Calculated properties

Experiment gives GeMn2Se4 (Pnma) a volume of 23.35 Å³/atom (diffraction). At the r2SCAN level, GeMn$_2$Se$_4$ (I$\bar{4}$2m) (remark: doubtful: it relaxed to a cell whose proportions differ from the given one's by over 8%) shows a V/N of 26.4 Å³/atom.
Measurements on AsF6I3 (P-1) find a volume of 24.08 Å³/atom (diffraction). At the r2SCAN+rVV10 level, AsF$_6$I$_3$ (P$\bar{1}$) shows a V/N of 22.1 Å³/atom.
As measured, Rh3V (Pm-3m) has a volume of 13.55 Å³/atom (diffraction). According to PBEsol, L12 Rh$_3$V has a V/N of 13.2 Å³/atom.
At the r2SCAN+rVV10 level, Ga$_2$Ni$_3$Sb$_4$ (P2$_1$/m) shows a V/N of 18.9 Å³/atom.
According to HSE06, CsFrH$_2$Pt (P4/mmm) (superlattice with a 2 + 2 repeat) has a V/N of 27.7 Å³/atom.
At the r2SCAN level, Fe$_4$ReV (F$\bar{4}$3m) ((001) biaxial strain, ε = -1%) (remark: doubtful) shows a V/N of 12.3 Å³/atom.
At the SG4 level, aluminium phosphide (P6$_3$/mmc) shows a V/N of 19.2 Å³/atom.
According to PET-OMat-S+D3(BJ) (machine-learned potential), LaNa$_2$SSbTe$_3$ (Pm) has a V/N of 29.8 Å³/atom.